First-principles data

r²SCANh predicts that NaLiGeF6 in P-31c has a calculated direct gap Eg^dir of 8.74 eV, a mass density of 3.41 g/cm³ and an energy above the lowest-energy combination of other phases of -2 meV atom⁻¹.
HSE06 gives BiGeSbO6 in P312 a calculated direct gap Eg^dir of 4.18 eV.
HSE06 gives SrMgGe2O6 in C2/m a calculated direct gap Eg^dir of 5.76 eV and a mass density of 4.56 g/cm³.
HSE06 gives MgAl2S4 in I-4 a calculated direct gap Eg^dir of 4.47 eV. In the lab, MgAl2S4 (Pnma) shows an optical gap of 4.33 eV (at 13 K, by optical absorption, on a single crystal).
HSE06 gives LiZnBO3 in Cm a calculated direct gap Eg^dir of 5.67 eV and a mass density of 3.49 g/cm³.
HSE06 predicts that AgBiTi2O6 in Cm has a calculated direct gap Eg^dir of 3.50 eV.
GGA-PBE predicts that HfGeO4 in I4_1/amd has a calculated direct gap Eg^dir of 4.06 eV.
HSE06 gives AgGaP2Se6 in P-31c a calculated direct gap Eg^dir of 1.42 eV. When AgGaP2Se6 (α, orthorhombic, Pbca) is measured, the band gap is 2.6 eV.
HSE06 predicts that RbNbO3 in R3m has a calculated direct gap Eg^dir of 4.85 eV.
r²SCANh gives KAgO in I4/mmm a calculated direct gap Eg^dir of 2.79 eV, a mass density of 4.11 g/cm³ and an energy above the lowest-energy combination of other phases of -78 meV atom⁻¹. Experiment gives KAgO (tetragonal, I-4) a density of 4.04 g/cm³ (X-ray density).
HSE06 predicts that K2Li2SiSe4 in Ibam has a calculated direct gap Eg^dir of 3.61 eV.
HSE06 predicts that Mg5As2Te2 in P-3m1 has a calculated direct gap Eg^dir of 2.19 eV.
HSE06 gives Li15(N3)Te7 in Cm a calculated direct gap Eg^dir of 2.97 eV, a mass density of 3.14 g/cm³ and an energy above the lowest-energy combination of other phases of 58 meV atom⁻¹.
HSEsol gives CaBiO2Br in P2_1/m a calculated direct gap Eg^dir of 4.88 eV, a mass density of 5.87 g/cm³ and an energy above the lowest-energy combination of other phases of -88 meV atom⁻¹.
r²SCAN predicts that NaNO3 in Fdd2 has a calculated direct gap Eg^dir of 3.90 eV.
GGA-PBE gives Bi2O2S in Pnnm a calculated direct gap Eg^dir of 1.16 eV.
HSE06 gives CrCl3 in P6_3/mcm a calculated direct gap Eg^dir of 4.05 eV. In the lab, CrCl3 (monoclinic layered, C2/m) shows an optical gap of 3.1 eV (optical transmission).
HSE06 gives HgSn(BO3)2 in R-3 a calculated direct gap Eg^dir of 3.81 eV.
r²SCAN predicts that NaCN phase III has a calculated direct gap Eg^dir of 5.90 eV.
HSE06 gives Li3LuAs2 in P-3m1 a calculated direct gap Eg^dir of 1.96 eV.
HSE06+D3 predicts that CdAsO2Br in P1 has a calculated direct gap Eg^dir of 4.32 eV, a mass density of 5.28 g/cm³ and an energy above the lowest-energy combination of other phases of 18 meV atom⁻¹.
HSE06 gives As4O6 in I-43m a calculated direct gap Eg^dir of 4.35 eV. Experimentally, As4O6 (monoclinic, P21/c) has a band gap of 4.0 eV.
r²SCAN gives PtGe2Se4 in P2/m a calculated direct gap Eg^dir of 1.02 eV.
r²SCAN+rVV10 predicts that AlWReO8 in P3m1 has a calculated direct gap Eg^dir of 3.55 eV.